Calculated properties

ZrGeSb (P4/nmm) was studied in r2SCAN+D4, where its total magnetic moment per atom equals 0.00 μB per atom.
Ir₄Ni (C2/m) was studied in DFT (PBEsol), where its total magnetic moment per atom equals 0.01 μB per atom.
Within r2SCAN meta-GGA, MnNi₂In₄ (P4/mmm) is found to have a total magnetic moment per atom of 0.00 μB per atom.
Within r2SCAN meta-GGA, Mn₂Al₄GaGe (P3̄m1) (2:2 superlattice) is found to have a total magnetic moment per atom of 0.21 μB per atom.
Ta₃NbFe₄Co₄Ga₄ (P4̄3m) (+1.5% equibiaxial strain in (111)) was studied in r2SCAN meta-GGA, where its total magnetic moment per atom equals 0.26 μB per atom.
Cu₂PF (P1̄) was studied in r2SCAN+rVV10, where its total magnetic moment per atom equals 0.00 μB per atom.
Within r2SCAN+U, CaFe₄O₇ (P3̄) is found to have a total magnetic moment per atom of 0.14 μB per atom.
Within r2SCAN meta-GGA, Ta₂Be (I4/mcm) is found to have a total magnetic moment per atom of 0.00 μB per atom.
SrCaMn₄Ge₄ (Cmmm) was studied in HSEsol, where its total magnetic moment per atom equals 1.67 μB per atom.
CsScTe₄ (P4/nbm) was studied in r2SCAN+rVV10, where its total magnetic moment per atom equals 0.00 μB per atom.
Within HSE12, NpRh2Si2 (I4/mmm) is found to have a total magnetic moment per atom of 0.87 μB per atom.
Fe(SeO3)2 (P21/c) was studied in r2SCAN+U, where its total magnetic moment per atom equals 0.44 μB per atom.
quaternary Heusler MnCoNiSn (F4̄3m) (-1% equibiaxial strain in (001)) was studied in DFT-LDA, where its total magnetic moment per atom equals 1.16 μB per atom. Experimentally, unstrained MnCoNiSn (F-43m) has a saturation moment per atom of 1.2 μB (5 K, magnetisation isotherm to 50 kOe).
Within r2SCAN meta-GGA, CuMgP₂O₇ (P1̄) is found to have a total magnetic moment per atom of 0.00 μB per atom.
CaV3Sb4 (Fmmm) was studied in r2SCAN meta-GGA, where its total magnetic moment per atom equals 0.00 μB per atom.
Rh2FeAl (Fm-3m) was studied in r2SCAN meta-GGA, where its total magnetic moment per atom equals 1.13 μB per atom.